Table 8. Electron affinity of some elements
Element	EA (eV)
arsenic	0.80
phosphorus	0.75